Computed values

formula	symmetry	system	functional	remark	result	measured
Ca2Sn3O8	C2/m	electrons	HSE06 + SOC	-	Seebeck coefficient at 900 K and a carrier concentration of 1e+18 cm⁻³ -511 μV/K; Seebeck coefficient at 900 K and a carrier concentration of 1e+19 cm⁻³ -315 μV/K; Seebeck coefficient at 900 K and a carrier concentration of 1e+20 cm⁻³ -137 μV/K	-
In2GeS4	Pnma	S on In's site, site 4c at 0.07 0.25 0.1, in the growth that favours it most	r2SCAN with HSE06 band edges	further charges may be stable	ΔE_f(q = +1) with the Fermi energy at the VBM 2.45 eV; ΔE_f(q = 0) with the Fermi energy at the VBM 3.05 eV; ΔE_f(q = -1) with the Fermi energy at the VBM 3.50 eV	-
CuCd2InS4	I-42m	-	r²SCAN	-	atomic volume 23.2 Å3/atom	-
Cu1 In5 S8	C2, no. 5	-	HSE	-	theoretical E_g^dir 1.46 eV	Cu1 In5 S8 (alloy, Fd-3m): smallest direct gap = 1.62 eV (300 K, photoresponse edge of a surface barrier)